formula & space group & case & functional & remark & result & lab value \\
\hline
ruthenium diselenide & C2/m, #12 & - & DFT-HSE06 & - & calculated least direct gap 0.66 eV; calculated band gap with spin-orbit coupling 0.29 eV; calculated least direct gap with spin-orbit coupling 0.66 eV & RuSe2 (Pa-3): band gap 0.9 eV \\
Y$_7$Ni$_2$TeSe & Imm2, #44 & +0.5% axial strain in the [001] direction & DFT-PBEsol & - & volume 25 Å³/atom & - \\
AgZnGaTe$_3$ & Cm, #8 & - & DFT-r2SCAN & - & net moment 0.0 μB/atom & - \\
Ba$_3$Hf$_2$O$_7$ & I4/mmm, #139 & K-on-Ba substitution, 4e site (0, 0, 0.19) & r2SCAN with HSE06 band edges & - & zero phonon line (electron capture at charge 0) 4.40 eV; relaxation energy (electron capture at charge 0) 1.05 eV; mean phonon energy (electron capture at charge 0) 45 meV; lower bound on the Huang Rhys factor (electron capture at charge 0) 23.3; classical barrier to nonradiative capture (electron capture at charge 0) 2.65 eV; emission peak if radiative (electron capture at charge 0) 3.34 eV & - \\
AgInP$_2$Se$_6$ & P-31c, #163 & free carriers (electrons) & HSE06 + spin-orbit coupling & - & Seebeck coefficient at 900 K (doping 1e+18 per cm³) -448 μV/K; Seebeck coefficient at 900 K (doping 1e+19 per cm³) -256 μV/K; Seebeck coefficient at 900 K (doping 1e+20 per cm³) -108 μV/K & - \\
magnesium gallium selenide & R-3m, #166 & - & r2SCAN+rVV10 & - & layer strain when freed 0.0 %; layer spacing in the crystal 12.86 Å; shortest contact between layers 3.96 Å & - \\
Na$_2$PbBr$_4$ & Cmmm, #65 & - & r2SCAN+rVV10 & - & mean electron mass 0.60 m_e & - \\
La$_5$O$_4$(TeO$_3$)$_2$Br$_3$ & C2/m, #12 & - & r2SCAN shifted to the HSE06 gap & - & refractive index at 589 nm (at 22° from c) 2.00; refractive index at 589 nm (along b) 2.06; refractive index at 589 nm (at 18° from a) 2.09 & - \\
plutonia & Fm-3m, #225 & (3 3 1) face, terminated by O over Pu & DFT-r2SCAN & - & surface energy 1.1 J/m2 & - \\
magnesium monosulfide & P4$_2$/mnm, #136 & - & DFT-r2SCAN & - & energy above hull 51 meV/atom; cohesive energy 3.96 eV/atom; density 1.98 g/cm³ & MgS (Fm-3m): cohesive energy 4.04 eV per atom (with the zero-point energy taken out), density 2.66 g/cm³ (calculated from X-ray cell) \\
Sc$_2$Co$_2$Si & C2/c, #15 & (1 0 0) face, 12.7 Å thick layer & MACE-MPA-0 (machine-learned potential) & - & surface energy 1.8 J/m2 & - \\
Co$_2$NiB & Pnma, #62 & (0 0 1) face & DFT-r2SCAN & - & work function 4.9 eV & - \\
SrCu(SO$_4$)$_2$ & P-1, #2 & - & DFT-r2SCAN & - & mean phonon frequency (Sr) 101 cm-1; mean phonon frequency (Cu) 188 cm-1; mean phonon frequency (S) 681 cm-1; mean phonon frequency (O) 511 cm-1 & - \\
AgPt$_2$S$_4$ & P2/m, #10 & - & r2SCAN + spin-orbit coupling & The undoped crystal's own electrons and holes change the coefficient by 10 μV/K or more up to 10¹⁸ per cm³ at 600 K and up to 10¹⁹ at 900 K, and the second set's often at heavier doping and lower temperature too. Those values, of which some even have their sign reversed, hang on the gap, and on giving electrons and holes the same relaxation time. r2SCAN usually makes a gap too narrow. HSE06 gives these bands a gap of 1.12 eV & undoped Seebeck coefficient (third, 300 K) -390 μV/K; undoped Seebeck coefficient (third, 600 K) -177 μV/K; undoped Seebeck coefficient (third, 900 K) -8 μV/K & - \\
Zr$_3$MnO & Pm-3m, #221 & - & DFT-PBEsol & - & volume 17 Å³/atom & - \\
SrPdPt$_3$B & P6/mmm, #191 & - & DFT-r2SCAN & - & reflectance (450 nm) 50 %; reflectance (550 nm) 57 %; reflectance (633 nm) 55 %; reflectance (650 nm) 56 % & - \\
Zn3SSeTe & No. 44 & - & MACE-MPA-0 (machine-learned potential) & - & volume 24 Å³/atom & - \\
AgTaWO6 & R3 & - & DFT-r2SCAN & - & density 8.14 g/cm³; energy above competing phases 26 meV/atom; cohesive energy 6.23 eV/atom & - \\
rhombohedral YOF(0001)/1L-HfSe$_2$ & - & - & r2SCAN+rVV10 & an idealized interface; this method failed its lab check & inverse interface capacitance with relaxed ions 6.6 m²/F; added equivalent oxide thickness with relaxed ions 2.3 Å & - \\
Pb$_3$SnSTe$_3$ & R3m, #160 & -1% axial strain in the [0001] direction & DFT-HSE06 & - & lowest optical phonon at the zone centre (negative if imaginary) -25.84 cm⁻¹ & - \\
LiAsSe2 & Cc & - & DFT-r2SCAN & signs depend on the cell's orientation & piezoelectric strain coefficient (d31) 5.4 pC/N; piezoelectric strain coefficient (d32) 0.2 pC/N; piezoelectric strain coefficient (d33) -12.3 pC/N; piezoelectric strain coefficient (d35) -13.2 pC/N & - \\
VSn2TaTe7Se & Pm & - & r2SCAN+D3(BJ) & - & reflectance at 589 nm 40.62 %; refractive index at 589 nm 2.842; extinction coefficient at 589 nm 2.094; refractive index at 193 nm 1.299; extinction coefficient at 193 nm 2.098 & - \\
hafnium(III) iodide & P6$_3$/mcm, #193 & - & DFT-HSE06 & - & calculated band gap with spin-orbit coupling 0.00 eV & - \\
Ru$_2$Ir$_3$Ag & P4/mmm, #123 & - & DFT (LDA) & - & volume 14 Å³/atom & - \\